{"formula": "SrLa2SnO6", "sg": "No. 148", "case": "on the lattice of CaLa2SnO6", "xc": "G0W0+BSE", "remark": "doubtful", "binding energy of the lowest direct exciton [eV]": 0.793, "energy of the lowest bright exciton [eV]": 6.077, "refractive index at 589 nm with excitons": 2.046}
{"formula": "Li2B4O7", "sg": "No. 110", "xc": "r2SCAN", "density [g/cm³]": 2.40, "energy above competing phases [meV/atom]": 1, "cohesive energy [eV/atom]": 6.27, "measured": "density = 2.437 g/cm³ (diomignite, calculated from X-ray cell)"}
{"formula": "Ba9La2Ti12O36", "sg": "No. 156", "xc": "TASK", "calculated band gap [eV]": 3.14}
{"formula": "Ba2SrTeO6", "sg": "No. 12", "case": "temperature: 300", "xc": "Boltzmann equation in r2SCAN", "mean lattice thermal conductivity in r2SCAN at 300 K [W/(m K)]": 0.991, "lattice thermal conductivity in its worst direction at 300 K by the Boltzmann equation in r2SCAN [W/(m K)]": 0.98, "ratio of the best direction's lattice thermal conductivity to the worst's at 300 K by the Boltzmann equation in r2SCAN": 1.03, "mean width of the phonons, as a share of their frequency, at 300 K by the Boltzmann equation in r2SCAN [%]": 6.51, "share of the lattice thermal conductivity that is tunnelling between modes at 300 K by the Boltzmann equation in r2SCAN [%]": 30.33}
{"formula": "Ti3TaIn2C2", "sg": "No. 156", "xc": "r2SCAN+DMFT at 600 K with a fixed double counting, paramagnetic", "paramagnet's gap by DMFT [eV]": 0.0, "mass enhancement by DMFT": 1.10, "largest instantaneous local moment along one axis by DMFT [μB]": 1.54, "paramagnet's largest lasting local moment along one axis by DMFT [μB]": 0.03}
{"formula": "K2SrAcO4", "sg": "No. 10", "xc": "r2SCAN", "nearest neighbours (Ac–O) [Å]": 2.40, "nearest neighbours (Sr–O) [Å]": 2.50, "nearest neighbours (K–O) [Å]": 2.78}
{"formula": "rock-salt CaSe", "sg": "Fm-3m", "case": "at 600 K", "xc": "r2SCAN+rVV10", "lattice thermal conductivity [W/(m K)]": 8.2, "isotopically pure lattice thermal conductivity [W/(m K)]": 8.5, "lattice thermal conductivity in 100 nm grains [W/(m K)]": 5.6, "lattice thermal diffusivity [mm²/s]": 5.1, "isochoric heat capacity [MJ/(m³ K)]": 1.59, "heat capacity weighted anharmonic linewidth percent of frequency": 2.1}
{"formula": "NiV3O8", "sg": "No. 5", "xc": "r2SCAN+U", "bulk over shear modulus": 0.21, "longitudinal sound speed [km/s]": 2.44, "transverse sound speed [km/s]": 1.97, "mean sound speed [km/s]": 2.08, "Debye temperature [K]": 231, "minimum lattice thermal conductivity [W/(m K)]": 0.49}
{"formula": "PtNiSi", "sg": "No. 156", "xc": "PBEsol", "resistivity at 300 K [μΩ cm]": 11.3, "measured": "PtNiSi (P-62m): resistivity = 273 μΩ cm (polycrystal, 300 K, four-probe)"}
{"formula": "In4GeSb2Te", "sg": "No. 121", "case": "at 600 K", "xc": "r2SCAN+rVV10", "cubic forces at classical thermal displacements percent of harmonic": 27, "four phonon percent of heat carrying phonons scattering": 30, "tunnelling percent of conductivity": 5}
{"formula": "HfSe2", "sg": "No. 166", "xc": "optB88-vdW", "lowest optical phonon at the zone centre (negative if imaginary) [cm⁻¹]": 89.08}
{"formula": "Cd2SnGeAs4", "sg": "No. 82", "xc": "HSE06 + SOC", "undoped Seebeck coefficient (a, 300 K) [μV/K]": -536, "undoped Seebeck coefficient (a, 600 K) [μV/K]": -264, "undoped Seebeck coefficient (a, 900 K) [μV/K]": -174, "undoped Seebeck coefficient (c, 300 K) [μV/K]": -436, "undoped Seebeck coefficient (c, 600 K) [μV/K]": -257, "undoped Seebeck coefficient (c, 900 K) [μV/K]": -171}
{"formula": "CaNbSbO6", "sg": "No. 163", "xc": "r2SCAN", "bulk over shear modulus": 2.12, "longitudinal sound speed [km/s]": 6.02, "transverse sound speed [km/s]": 3.24, "mean sound speed [km/s]": 3.62, "Debye temperature [K]": 454, "minimum lattice thermal conductivity [W/(m K)]": 1.2}
{"formula": "La2Ni2GeP", "sg": "P-6m2", "xc": "r2SCAN", "quadrupole coupling size (Ge) [MHz]": 5.87, "highest NQR line (Ge) [MHz]": 0.978, "field gradient Vzz (P) [×10²¹ V/m²]": -2.75, "field gradient's asymmetry (P)": 0.00}
{"formula": "Bi6O6TeCl4", "sg": "I4/mmm", "xc": "Meep, on r2SCAN with the gap of HSE06", "wire-grid extinction ratio at 248 nm [dB]": 47.7, "wire-grid transmittance at 248 nm [%]": 40}
{"formula": "FeZn", "sg": "No. 51", "xc": "r2SCAN", "interband ε2 (0.5 eV)": 66, "interband ε2 (0.75 eV)": 46, "interband ε2 (1 eV)": 31, "interband ε2 (1.25 eV)": 23, "interband ε2 (1.5 eV)": 22, "interband ε2 (2 eV)": 26}
{"formula": "Mn5In2Al", "sg": "No. 139", "xc": "LDA", "density of states within about 0.2 eV of the Fermi level [states/eV per atom]": 1.008, "spin polarisation near the Fermi level [%]": 3.70, "largest spin moment on one atom [μB]": 2.099}
{"formula": "Y2Co(SO4)2(TeO3)2", "sg": "No. 2", "xc": "r2SCAN+U", "mean Bader basin volume (Y) [Å³]": 12.4, "mean Bader basin volume (Co) [Å³]": 8.9, "mean Bader basin volume (Te) [Å³]": 20.4, "mean Bader basin volume (S) [Å³]": 3.5, "mean Bader basin volume (O) [Å³]": 15.7}
{"formula": "Na2PdF5", "sg": "C2/m", "xc": "HSE06", "calculated band gap [eV]": 2.97}
{"formula": "ordered MnGa0.5Al0.5", "sg": "No. 123", "xc": "PBEsol+SOC", "magnetic moment [μB/atom]": 0.91}
{"formula": "RbAuTe", "sg": "No. 51", "xc": "r2SCAN", "band edge's slope at 300 K (valence edge at a fixed lattice) [meV/K]": 0.05, "band edge's zero point shift (valence edge at a fixed lattice) [meV]": 16, "band edge's shift at 300 K (valence edge at a fixed lattice) [meV]": 26}
{"formula": "Rh6IrPt5", "sg": "No. 71", "xc": "r2SCAN", "reflectance (450 nm) [%]": 76, "reflectance (550 nm) [%]": 79, "reflectance (633 nm) [%]": 81, "reflectance (650 nm) [%]": 81}
{"formula": "Sr3Pd4Sn2As2", "sg": "No. 164", "case": "Mössbauer hyperfine parameters of 119Sn", "xc": "r2SCAN", "isomer shift against CaSnO3 or SnO2 (Sn) [mm/s]": 1.95, "quadrupole splitting (Sn) [mm/s]": -0.21, "field gradient Vzz (Sn) [×10²¹ V/m²]": 2.56, "field gradient's asymmetry (Sn)": 0.00}
{"formula": "In2WO6", "sg": "No. 58", "xc": "r2SCAN", "elastic constant (C44) [GPa]": 64.2, "elastic constant (C55) [GPa]": 44.4, "elastic constant (C66) [GPa]": 47.4}